Formula; Symmetry; System; experiment; Theory; Volume [Å³/atom]
K₂TlPbBr₆ (potassium thallium lead bromide); P2₁/c; -; -; r2SCAN+rVV10; 34.4
ordered In₀.₂₅Al₀.₇₅P; Amm2; -; -; PBEsol; 21.6
Ba₂AuGe (barium gold germanide); Cmcm; -; -; r2SCAN; 35.7
Mg₂Cu intermetallic; Fddd; -; volume = 18.22 Å³/atom (diffraction); OFR2; 17.4
TiPdSi; P63mc; -; -; HSE06; 15.0
Ca2AuSi; P21/m; -; -; r2SCAN; 25.0
Sr₂Mg₂SiGe; P4mm; -1.5% uniaxial strain along [110]; -; TM; 25.1
Ba2YCu3O7; Pmmm; -; volume = 13.28 Å³/atom (diffraction); r2SCAN; 13.2
BaFeTeO₆; P312; -; -; r2SCAN; 14.5
SrCaO2; Pnma; -; -; PBEsol; 15.5
V₂SiTe₄; P2₁/c; -; -; r2SCAN+rVV10; 24.3
Pb₂GeI₆; R3̄m; -; -; r2SCAN+rVV10; 39.9
Li₂I₃BrF₂; I4mm; -; -; r2SCAN; 28.2
ScRhZn₁₁ intermetallic; C2/m; -; -; r2SCAN; 14.8
SrScAu₄Zn₂ intermetallic; R3̄m; -; -; r2SCAN; 20.4
CdSb₂Te₄; R3̄m; -; -; r2SCAN+rVV10; 31.4
Sc₂Se₃ (scandium selenide); P3̄m1; -; -; r2SCAN+rVV10; 24.5
IrAl₂ intermetallic; P6̄2m; -; -; AM05; 14.3
BiBeF₅ (bismuth beryllium fluoride); C2/c; -; -; r2SCAN; 16.0
Li₂CaSnGeTe₄; Cm; -; -; HSEsol; 27.1
YNi₂Al intermetallic; P6₃/mmc; -; -; r2SCAN; 16.5
WS₄ (tungsten sulfide); C2; -; -; r2SCAN+rVV10; 24.0
SnBiAs₂ (tin bismuth arsenide); R3̄m; -; -; r2SCAN+rVV10; 24.9
Ti₆Ga₂BC; Fm3̄m; -; -; PET-MAD-S 1.6 (machine-learned potential); 14.7
IrSb (iridium antimonide); Fm3̄m; -; -; PET-MAD-S 1.6 (machine-learned potential); 20.1
RbMgH₂F; P4/mmm; -; -; HSE06; 13.8
Cu₂GeTe₃; Imm2; -1.5% uniaxial strain along [001]; -; PET-OMat-S (machine-learned potential); 27.4
BaCdO₂ (barium cadmium oxide); P3₁21; -; BaCdO2 (Pnma): volume = 16.86 Å³/atom (diffraction); r2SCAN; 19.6
BaBeB₄O₈; P6₃mc; -; -; r2SCAN; 9.5
Sc₂S (scandium sulfide); P6₃mc; -; -; r2SCAN; 20.8
La₃RuAl₃Ge₂ (lanthanum ruthenium aluminum germanide); P6̄2m; -; -; r2SCAN; 22.6
Li₂ZnSnTe₄ (lithium zinc tin telluride); I4̄2m; -; -; PBEsol; 30.3